Simulation summary

When NaH₂PO₄·H₂O (Pna2₁) is calculated with r²SCAN (remark: signs depend on the cell's orientation), the piezoelectric strain constant d15 is -0.5 pC/N, the piezoelectric strain constant d24 is -3.7 pC/N, the piezoelectric strain constant d31 is 1.3 pC/N, the piezoelectric strain constant d32 is -0.7 pC/N and the piezoelectric strain constant d33 is -3.9 pC/N.

When NaLiPuCl₆ (P-31c) is calculated with r2SCAN+U, the V/N is 26.0 Å^3/atom.

We ran r2SCAN+rVV10 on GeTe₃(010) (Pmm2) and found that its specific surface energy is 0.27 J m-2.

We ran r²SCAN on MgNi (Fd-3m) and found that its V/N is 14.8 Å^3/atom.

When SrRhSn3 (I4mm) is calculated with r²SCAN, the wavelength of the reflectance dip is 570 nm and the reflectance at the dip minimum is 49 %.

We ran r2SCAN+rVV10 and r2SCAN on WMoS₄ (P-6m2) and found that its strongest infrared line wavenumber is 384 1/cm, its IR intensity of the most intense mode is 38.8 km/mol, its ΣI_IR is 54.3 km/mol and its highest polar LO phonon frequency is 473 1/cm.

We ran r2SCAN+rVV10 on La4Sb3 (I-43d) and found that its shear modulus μ is 30.0 GPa, its Young's modulus is 77.2 GPa, its negative ratio of transverse to axial strain is 0.29, its ρ_calc is 6.75 g/cc, its bulk modulus is 60.0 GPa and its universal anisotropy factor AU is 0.31.

We ran r2SCAN+rVV10 on In₂SeS₂ (I4₁md) and found that its ab-plane effective electron mass is 0.28 m_e and its electron effective mass me* along the c direction is 0.29 m_e.

When xenotime HoPO₄ is calculated with PBE0, Reuss's bound, as under hydrostatic pressure, the incompressibility is 147 GPa. As measured, it has a bulk modulus of 152 GPa (zircon, single crystal, 300 K, high-pressure single-crystal XRD).

We ran r2SCAN+rVV10 on Si₃As₄ (I-42m) and found that its ρ_calc is 4.23 g/cc, its energy relative to competing phases is 53 meV atom⁻¹ and its atomization energy per atom is 3.87 eV atom⁻¹.

We ran r2SCAN+U+rVV10 shifted to the HSE06 gap on NaLi₂VBr₆ (R3) and found that its no(589 nm) is 1.99 and its refractive index along the c axis at 589 nm is 2.01.

We ran r²SCAN on Mn₂Ni₉Ge (P4/mmm) and found that its Bader volume averaged over Mn sites is 10.1 Å3, its Bader volume averaged over Ni sites is 11.2 Å3 and its Bader volume averaged over Ge sites is 12.4 Å3.